First-principles data

Compound & Symmetry & System & Theory & Remark & Result & expt. \\
\hline
NaGaSnO4 & I-4 & - & DD-r2SCANH & - & computed minimum direct band gap 5.821 eV & - \\
Zn$_4$SeS$_3$F$_4$ & P1 & - & HSEsol & - & computed minimum direct band gap 3.180 eV & - \\
CsNbS$_2$ & P-6m2 & - & DFT (PBEsol) & doubtful: the gap is so narrow that the bands may be crossed or inverted & computed minimum direct band gap 0.790 eV & - \\
InGaS$_3$ & P6$_1$ & 3 GPa & M08-SO & - & computed minimum direct band gap 5.258 eV & InGaS3 (P61) at ambient pressure: band gap 2.73 eV (imaging spectroscopic ellipsometry) \\
Mg$_3$Cd$_2$O$_5$ & Immm & at the lattice parameters of Mg$_3$Zn$_2$O$_5$ & HSE06 hybrid DFT & - & computed minimum direct band gap 4.312 eV & - \\
Mg2BrI3 & Pm & - & HSE06+D3 & - & computed minimum direct band gap 4.561 eV & - \\
C$_3$H$_9$ClSi & P2$_1$/m & - & DD-RSH-CAM & - & computed minimum direct band gap 9.780 eV & - \\
rhombohedral germanium monotelluride & - & biaxially strained by +1% in the (0001) plane, cell otherwise fixed & HSE06 hybrid DFT & - & computed minimum direct band gap 1.110 eV & - \\
SiGe & P-6m2 & - & TASK & - & computed minimum direct band gap 1.429 eV & - \\
Ca$_2$SnO$_4$ (calcium orthostannate) & Pbam & - & MS1 & - & computed minimum direct band gap 3.485 eV & band gap 5.05 eV \\
Ca$_2$PbBr$_6$ & C2/m & biaxially strained by +2.4% in the (001) plane, cell otherwise fixed & TASK & - & computed minimum direct band gap 5.029 eV & - \\
LuSc$_2$InN$_4$ & P4/mmm & - & HSE06 hybrid DFT & - & computed minimum direct band gap 1.571 eV & - \\
In$_3$AlSb$_3$As & Cm & -0.5% strain applied along the [100] axis & HSE06 hybrid DFT & - & computed minimum direct band gap 0.502 eV & - \\
Zr$_2$N$_2$O & I4/mmm & - & MN15 & - & computed minimum direct band gap 4.771 eV & - \\
K$_3$BAs$_2$ & C2/c & - & HSE12 & - & computed minimum direct band gap 2.634 eV & - \\
SnSbO2I & I4mm & - & evGW0@r2SCAN & - & computed minimum direct band gap 2.542 eV & - \\
Rb2AlH5 & P4/mmm & on the lattice of Cs2AlH5 & GW (G0W0@r2SCAN) & - & computed minimum direct band gap 4.876 eV & - \\
Y$_4$N$_2$STe$_2$ & C2/m & - & r2SCAN meta-GGA & - & computed minimum direct band gap 1.361 eV & - \\
alpha-Zn3P2 & P42/nmc & - & mBJ & - & computed minimum direct band gap 1.314 eV & band gap 1.5 eV (300 K, direct) \\
PbSnO3 & I4/mcm & +1.5% biaxial strain in the (001) plane & DFT-LDA & - & computed minimum direct band gap 1.784 eV & unstrained PbSnO3 (Fd-3m): band gap 2.8 eV (powder, UV-vis diffuse reflectance) \\
Ca3GeO5 & P-43m & on the lattice of Sr3GeO5 & DD-PBE0 & - & computed minimum direct band gap 4.849 eV & - \\
Zn$_5$Hg$_3$S$_8$ & P3m1 & - & RS-DDH & - & computed minimum direct band gap 1.412 eV & - \\
Kr & Fm-3m & - & M08-SO & - & computed minimum direct band gap 9.915 eV & Kr (solid, Fm-3m): band gap 11.7 eV \\
PNi$_2$GaO$_6$ & R3 & - & HSE06 hybrid DFT & - & computed minimum direct band gap 4.037 eV; hole effective mass (harmonic mean over directions) 2.559 m_0; max. atomic spin moment m$_s$ 1.722 μB & - \\
RbBr$_2$ & C2/m & - & B1WC & - & computed minimum direct band gap 2.897 eV & - \\
BaMgBiTaO$_6$ & F-43m & - & HSE06 hybrid DFT & - & computed minimum direct band gap 2.565 eV & - \\
C4Cl3CoO4Si & R3 & at 4.5 GPa & HSE06+D3 & - & computed minimum direct band gap 5.265 eV & - \\
ZnSiO$_3$ (zinc metasilicate) & Amm2 & at the lattice parameters of ZnGeO$_3$ & WC & - & computed minimum direct band gap 2.584 eV & - \\
Mg6SSe2Te3 & Pm & - & AM05 & - & computed minimum direct band gap 1.996 eV & - \\
CdB$_2$GeO$_6$ & R-3 & - & HISS & - & computed minimum direct band gap 6.916 eV & - \\
LaLu$_5$WO$_{12}$ & P1 & - & HSE06 hybrid DFT & - & computed minimum direct band gap 4.402 eV & - \\
CaHfO3 & R3c & - & HSE06 hybrid DFT & - & computed minimum direct band gap 6.438 eV & - \\